Calculated properties

compound & symmetry & measured & functional & remark & result \\
\hline
FePd3 intermetallic & P63/mmc, #194 & FePd3 (atomically ordered cubic (Cu3Au type), Pm-3m): bulk modulus 188 GPa (single crystal, high-pressure single-crystal neutron diffraction) & r2SCAN & - & G 48.8 GPa; elastic modulus (E) 134 GPa; lateral contraction ratio ν 0.38; ρ_calc 10.8 g/cm³; B 185 GPa; universal anisotropy factor A_U 0.52 \\
La(111) on Ga2O3(100) (β-gallia structure) & - & - & r2SCAN+rVV10 & this method failed its lab check & reversible work per unit area to separate the interface into two free surfaces 1.53 J/m²; W_adh (upper limit 2 × metal surface energy) 1.53 J/m² \\